Calculated properties

PBEsol run on W₃Ta (space group Pm3̄m), with the lattice vectors of TaCo₃ finished: near-Fermi-level density of states (DOS, window half-width ≈ 0.2 eV) = 0.853 states/eV per atom, Fermi velocity averaged over the Fermi surface = 5.418 10⁵ m/s, Drude plasma energy ħω_p averaged over directions = 11.63 eV, product of resistivity and electron mean free path, averaged over directions = 3.441 10⁻¹⁶ Ω m²
PBEsol run on MoW2 (space group P-3m1), on the lattice of TiW2 finished: near-Fermi-level density of states (DOS, window half-width ≈ 0.2 eV) = 0.503 states/eV per atom, Fermi velocity averaged over the Fermi surface = 7.795 10⁵ m/s, Drude plasma energy ħω_p averaged over directions = 7.927 eV, Drude ħω_p (ab-plane component) = 7.902 eV, free-carrier plasma energy in the c direction = 7.978 eV, product of resistivity and electron mean free path, averaged over directions = 7.378 10⁻¹⁶ Ω m²
vdW-DF run on AgMo (space group Pmma), with the lattice vectors of MoIr finished: near-Fermi-level density of states (DOS, window half-width ≈ 0.2 eV) = 0.725 states/eV per atom, Fermi velocity averaged over the Fermi surface = 4.478 10⁵ m/s
PBEsol run on WSiAs (space group P4/nmm) finished: near-Fermi-level density of states (DOS, window half-width ≈ 0.2 eV) = 0.505 states/eV per atom, shear modulus (VRH average) = 85.33 GPa, Hill-averaged Young's modulus = 222.1 GPa, elastic stiffness coefficient c11 = 243.1 GPa, elastic stiffness coefficient c12 = 164.5 GPa, elastic stiffness coefficient c13 = 138.5 GPa
PBEsol run on Ru₂TaTi (space group P4/mmm) finished: near-Fermi-level density of states (DOS, window half-width ≈ 0.2 eV) = 0.777 states/eV per atom, Fermi velocity averaged over the Fermi surface = 3.150 10⁵ m/s, shear modulus (VRH average) = 79.07 GPa, Hill-averaged Young's modulus = 214.8 GPa, elastic stiffness coefficient c11 = 354.1 GPa, elastic stiffness coefficient c12 = 168.5 GPa
PBE run on A15 GaNb₃ finished: near-Fermi-level density of states (DOS, window half-width ≈ 0.2 eV) = 1.506 states/eV per atom
RPBE run on Nb2W2CN (space group P4mm) finished: near-Fermi-level density of states (DOS, window half-width ≈ 0.2 eV) = 0.357 states/eV per atom
LDA run on LaZn (space group Pm-3m), on the lattice of LaCd finished: near-Fermi-level density of states (DOS, window half-width ≈ 0.2 eV) = 1.126 states/eV per atom, Fermi velocity averaged over the Fermi surface = 3.788 10⁵ m/s
PBE run on Pt₂Pd₂GeSi₃ (space group Pm), with the lattice vectors of Ni₂Pt₂GeSi₃ finished: near-Fermi-level density of states (DOS, window half-width ≈ 0.2 eV) = 0.223 states/eV per atom
PBE run on hcp Sc (space group P6₃/mmc) finished: near-Fermi-level density of states (DOS, window half-width ≈ 0.2 eV) = 2.009 states/eV per atom, Fermi velocity averaged over the Fermi surface = 2.279 10⁵ m/s, Drude plasma energy ħω_p averaged over directions = 3.771 eV, Drude ħω_p (ab-plane component) = 3.089 eV, free-carrier plasma energy in the c direction = 4.854 eV, product of resistivity and electron mean free path, averaged over directions = 9.052 10⁻¹⁶ Ω m²
PBE run on L12 SnPt₃ finished: near-Fermi-level density of states (DOS, window half-width ≈ 0.2 eV) = 0.297 states/eV per atom, Fermi velocity averaged over the Fermi surface = 3.094 10⁵ m/s
r2SCAN run on AlLi (space group Fd3̄m), with the lattice vectors of LiZn finished: near-Fermi-level density of states (DOS, window half-width ≈ 0.2 eV) = 0.124 states/eV per atom
PBEsol+D3(BJ) run on SrMg (space group Pm3̄m) finished: near-Fermi-level density of states (DOS, window half-width ≈ 0.2 eV) = 0.863 states/eV per atom, Fermi velocity averaged over the Fermi surface = 4.783 10⁵ m/s
LDA run on PtRhCu2 (space group I-4m2), on the lattice of PtAgCu2 finished: near-Fermi-level density of states (DOS, window half-width ≈ 0.2 eV) = 1.444 states/eV per atom, Fermi velocity averaged over the Fermi surface = 1.732 10⁵ m/s, largest single-site spin moment (m_max) = 0.000 Bohr magnetons
r2SCAN run on anti-NiAs-type NbN, under biaxial strain of -1% in the (0001) plane finished: near-Fermi-level density of states (DOS, window half-width ≈ 0.2 eV) = 0.166 states/eV per atom, Fermi velocity averaged over the Fermi surface = 4.491 10⁵ m/s, Drude plasma energy ħω_p averaged over directions = 2.991 eV, Drude ħω_p (ab-plane component) = 2.819 eV, free-carrier plasma energy in the c direction = 3.309 eV, product of resistivity and electron mean free path, averaged over directions = 26.67 10⁻¹⁶ Ω m²; vs expt.: NbN (Fm-3m): plasma energy 8.89 eV (film, Drude-Lorentz fit to a published dielectric function), plasma energy 7.17 eV (film, 295 K, Drude-Lorentz fit to published optical spectra), plasma energy 10.6 eV (film, ellipsometry)
PBE run on TaSi₂ (space group I4/mmm), (110) slab, d_slab = 9.3 Å finished: near-Fermi-level density of states (DOS, window half-width ≈ 0.2 eV) = 0.593 states/eV per atom
LDA run on AlCuMo₃Nb₃ (space group Pmm2) finished: near-Fermi-level density of states (DOS, window half-width ≈ 0.2 eV) = 1.054 states/eV per atom
PBEsol run on B2 RuSc (space group Pm3̄m) finished: near-Fermi-level density of states (DOS, window half-width ≈ 0.2 eV) = 0.902 states/eV per atom, Fermi velocity averaged over the Fermi surface = 5.300 10⁵ m/s, shear modulus (VRH average) = 57.41 GPa, Hill-averaged Young's modulus = 153.5 GPa, elastic stiffness coefficient c11 = 257.0 GPa, elastic stiffness coefficient c12 = 106.8 GPa; vs expt.: Young's modulus 155 GPa (B2)
r2SCAN run on L12 Pd₃Sc (space group Pm3̄m) finished: near-Fermi-level density of states (DOS, window half-width ≈ 0.2 eV) = 0.638 states/eV per atom, Fermi velocity averaged over the Fermi surface = 3.879 10⁵ m/s
WC run on CsCl-type PdCa (space group Pm3̄m) (remark: doubtful: the k-mesh, or the interpolation on it, may be too coarse) finished: near-Fermi-level density of states (DOS, window half-width ≈ 0.2 eV) = 0.391 states/eV per atom, Fermi velocity averaged over the Fermi surface = 6.425 10⁵ m/s
LDA run on SrPd2Si2 (space group I4/mmm) finished: near-Fermi-level density of states (DOS, window half-width ≈ 0.2 eV) = 0.559 states/eV per atom
rSCAN run on MoSiC₂ (space group P4̄m2) finished: near-Fermi-level density of states (DOS, window half-width ≈ 0.2 eV) = 0.685 states/eV per atom, Fermi velocity averaged over the Fermi surface = 3.750 10⁵ m/s
PBE run on hcp Ti, under biaxial strain of -2.4% in the (0001) plane finished: near-Fermi-level density of states (DOS, window half-width ≈ 0.2 eV) = 1.097 states/eV per atom, Fermi velocity averaged over the Fermi surface = 2.502 10⁵ m/s, Drude plasma energy ħω_p averaged over directions = 3.697 eV, Drude ħω_p (ab-plane component) = 3.555 eV, free-carrier plasma energy in the c direction = 3.965 eV, product of resistivity and electron mean free path, averaged over directions = 12.09 10⁻¹⁶ Ω m²; vs expt.: unstrained Ti (P63/mmc): plasma energy 2.52 eV (Drude fit by eye to infrared optical constants)
PBE run on FeNi (space group Cccm) finished: near-Fermi-level density of states (DOS, window half-width ≈ 0.2 eV) = 0.963 states/eV per atom, near-E_F spin polarization = -64.31 %, largest single-site spin moment (m_max) = 2.655 Bohr magnetons; vs expt.: Fe0.5Ni0.5 (alloy, Fm-3m): ordered moment 2.54 μB (single crystal, for Fe, 300 K, disordered, neutron scattering)